DFT results

Ge4TeSe3 (space group Pmn21)
functional: HSE06+SOC
undoped Seebeck coefficient (a, 600 K): 288 μV/K
undoped Seebeck coefficient (a, 900 K): 179 μV/K
undoped Seebeck coefficient (b, 600 K): 447 μV/K
undoped Seebeck coefficient (b, 900 K): 221 μV/K
undoped Seebeck coefficient (c, 600 K): -341 μV/K
undoped Seebeck coefficient (c, 900 K): -221 μV/K

trigonal Mg2LiK3Cl8 (space group P-3m1, No. 164)
functional: HSE06 hybrid DFT
calculated band gap: 6.31 eV

monoclinic Zn3CaO4 (space group Cm, No. 8), Ca monovacancy, in the growth that favours it most
functional: r2SCAN with HSE06 band edges
formation energy with Fermi level at valence band top (charge +4): 1.23 eV
formation energy with Fermi level at valence band top (charge +2): 1.13 eV
formation energy with Fermi level at valence band top (charge 0): 3.01 eV
formation energy with Fermi level at valence band top (charge -1): 4.51 eV

rhombohedral Ga3Co2Fe3 (space group R3m, No. 160)
functional: r2SCAN meta-GGA
log moment slope with log volume: 0.87
hydrostatic bulk modulus: 159 GPa

tetragonal ZnCdAu2 (space group P4/mmm, No. 123)
functional: SOGGA
remark: without LO-TO splitting
highest zone-center phonon frequency: 165 cm⁻¹

monoclinic GaLaBaS4 (space group P21/m, No. 11)
functional: r2SCAN+rVV10
remark: elastically unstable
elastic constant (C11): 85.7 GPa
elastic constant (C12): 23.9 GPa
elastic constant (C13): 31.7 GPa
elastic constant (C22): 77.4 GPa
elastic constant (C23): 19.1 GPa
elastic constant (C33): 98.9 GPa

tetragonal AlAu5Ag (space group P4/mmm, No. 123)
functional: r2SCAN meta-GGA
absorption of a small sphere in water (400 to 700 nm): 28 μm²/μm³
absorption of a small sphere in water (700 to 1350 nm): 1.7 μm²/μm³

SrCaF4 (space group R-3m), electrons
functional: r2SCAN+SOC
Seebeck coefficient at 600 K (doping 1e+18 per cm³): -505 μV/K
Seebeck coefficient at 600 K (doping 1e+19 per cm³): -309 μV/K
Seebeck coefficient at 600 K (doping 1e+20 per cm³): -132 μV/K

tetragonal RuCaBN (space group P4/nmm, No. 129)
functional: r2SCAN meta-GGA
site moments (Ru): 0.51 μB

monoclinic Cd2K2OSe2 (space group C2/m, No. 12)
functional: r2SCAN+rVV10
remark: without LO-TO splitting
highest zone-center phonon frequency: 590 cm⁻¹

Fe3Ge (space group Fm-3m)
functional: r2SCAN+rVV10
net magnetic moment: 1.78 μB per atom
experiment: saturation moment per atom 1.323 μB (saturation magnetisation)

tetragonal HgLi2SiTe4 (space group I-42m, No. 121)
functional: r2SCAN+rVV10
formation energy: -0.51 eV per atom

orthorhombic Al2Ir2Ca3 (space group Pbcm, No. 57), iridium-193 Mössbauer spectra
functional: r2SCAN meta-GGA
isomer shift against Ir metal (Ir): 1.32 mm/s

tetragonal Rh3NiLa2As4 (space group P-4m2, No. 115)
functional: r2SCAN meta-GGA
interband ε2 (0.5 eV): 77
interband ε2 (0.75 eV): 37
interband ε2 (1 eV): 26
interband ε2 (1.25 eV): 25
interband ε2 (1.5 eV): 16
interband ε2 (2 eV): 11

α-KAlN4H8
functional: r2SCAN meta-GGA
nearest neighbours (N–H): 1.01 Å
nearest neighbours (Al–N): 1.85 Å
nearest neighbours (K–N): 2.96 Å

triclinic GaNi8P2 (space group P-1, No. 2)
functional: r2SCAN meta-GGA
nearest neighbours (Ni–P): 2.17 Å
nearest neighbours (Ni–Ga): 2.43 Å